Computed values

Q: What does DFT (r2SCAN) give for tungsten nickel phosphide (W3NiP4) (space group Pm)?
A: The optical reflectivity R at 450 nm is 46 %, the optical reflectivity R at 550 nm is 49 %, the optical reflectivity R at 633 nm is 50 % and the optical reflectivity R at 650 nm is 50 %.

Q: What does DFT (r2SCAN) give for intermetallic HfRhPdAu (space group Pmmm)?
A: The number of 5d electrons per gold atom in filled states is 9.5 and the band center ε_5d − EF of occupied Au states is -5.96 eV.

Task: estimate the DFT (r2SCAN) result for intermetallic WMn4Ru (space group F-43m).
Answer: net magnetization 0.00 μ_B/atom

Q: What does rev-vdW-DF2 give for Ti3TaNb2W3Al3 (space group Cmm2) (remark: doubtful: it includes the strain energy of another functional's geometry)?
A: The E_form is -0.21 eV per atom.

In the lab, Ga2S3 (Cc) shows a highest zone-centre phonon of 407 cm⁻¹ (powder, Raman scattering).
Task: estimate the DFT (r2SCAN) result for gallium sulfide (Ga2S3) (space group Imm2) (remark: without LO-TO splitting).
Answer: ω_max(Γ) 406 cm^-1

Task: estimate the DFT (r2SCAN) result for intermetallic Y2RhZn16 (space group R3m).
Answer: Fermi-level density of states 0.41 per eV per atom

Task: estimate the hybrid DFT (HSE06) result for silicon at the boron position (Si_B) in zinc-blende BN (remark: shallow levels aren't counted).
Answer: maximum stable defect charge q 1 e and lowest stable charge state q_min -1 e

Q: What does r2SCAN+U give for Eu2Cu(SO4)2(OH)4 (space group P2_1/c)?
A: The VBM offset between the two spin channels is 0.86 eV and the E_CBM(opposite spin) − E_CBM is 2.05 eV.

Task: estimate the r2SCAN with HSE06 band edges result for antimony at the germanium position (Sb_Ge) in Li2SrGeS4 (space group I-42m).
Answer: ZPL (h⁺ capture at q = 0) 2.13 eV, dFC (hole capture, initial charge state 0) 0.66 eV, mean phonon energy of the q → q + 1 hole-capture transition with q = 0 38 meV, Huang–Rhys factor (lower bound) for hole capture in the 0 charge state 17.3, classical activation barrier to radiationless hole capture at a centre of charge 0 0.82 eV and luminescence band maximum for radiative capture of a hole by the defect with charge 0 1.47 eV

Task: estimate the HISS result for intermetallic PtZn3 (space group P4/mmm).
Answer: minimum optical phonon frequency ω_min at the Γ point (imaginary modes negative) 90.19 cm^-1

Task: estimate the OFR2 result for KRuO3 (space group R-3) (+1.5% biaxial strain in the (0001) plane) (remark: doubtful: the average over energy may be far from the value at the Fermi level itself, and can even change the other way).
Answer: density of states within about 0.2 eV of the Fermi energy 0.492 states/eV per atom

Task: estimate the r2SCAN+U+rVV10 result for Ni(NO3)2 (space group R-3).
Answer: calculated E_gap 3.37 eV

Q: What does rev-vdW-DF2 give for the (110) facet of intermetallic TaCuZn2 (space group P4mm) (film 7.9 angstroms in thickness) (remark: doubtful: it includes the strain energy of another functional's geometry)?
A: The surface energy σ is 1.87 J/m^2.

Q: What does TPSS give for cesium platinum oxide (Cs4PtO4) (space group C2/m) (remark: doubtful: it includes the strain energy of another functional's geometry)?
A: The E_form is -1.04 eV per atom.

Q: What does rev-vdW-DF2 give for zirconium tin sulfide (ZrSnS4) (space group P2/m)?
A: The minimum optical phonon frequency ω_min at the Γ point (imaginary modes negative) is 26.11 cm^-1.

Task: estimate the rev-vdW-DF2 result for S (space group C2).
Answer: formation energy with respect to competing phases 21 meV per atom

Task: estimate the sX-LDA result for the (001) facet of rubidium gold bromide (RbAuBr4) (space group P2_1/c) (film 4.4 angstroms in thickness).
Answer: surface ionization potential (IP) 7.31 eV

Q: What does DFT (r2SCAN) give for Li3PSe4 (space group Pmn21)?
A: The cell volume per atom is 23.2 A^3/atom.

Q: What does DFT (r2SCAN) give for lanthanum rhodium germanide (La3Rh2Ge4) (space group C2/m)?
A: The worst-axis ρ0λ is 40.3 ×10⁻¹⁶ Ω m².

Q: What does optPBE-vdW give for Sn3Pb3C4Ge2 (space group Pmm2)?
A: The density of states within about 0.4 eV of the Fermi energy is 0.173 states/eV per atom.

Q: What does DFT (r2SCAN) give for calcium titanium oxide (CaTi2O5) (space group Pmmn)?
A: The O a-axis RMS displacement at 298 K is 0.089 Å, the RMS atomic displacement (O, b axis, 298 K) is 0.083 Å and the u_rms of O along c at 298 K is 0.096 Å.

Task: estimate the MACE-MPA-0 (machine-learned potential) result for the (11-20) surface of RuCo3 (space group P-6m2) (6.4 Å film).
Answer: surface energy σ 2.58 J/m^2

Task: estimate the DFT (r2SCAN) result for Sc6BS5 (space group C2/m).
Answer: stiffness matrix element C11 191 GPa, stiffness matrix element C12 50.6 GPa, stiffness matrix element C13 63.2 GPa, stiffness matrix element C22 191 GPa, stiffness matrix element C23 62.2 GPa and stiffness matrix element C33 180 GPa

Q: What does r2SCAN with HSE06 band edges give for tantalum on the aluminum site (Ta_Al) in aluminum tantalum oxide (AlTaO4) (space group I4_1md)?
A: The transition level ε(2+/+) measured from the VBM is 3.35 eV, the transition level ε(2+/+) measured down from the CBM is 0.92 eV, the transition level ε(+/0) measured from the VBM is 3.55 eV, the transition level ε(+/0) measured down from the CBM is 0.73 eV and the transition level ε(0/-) measured from the VBM is 3.88 eV.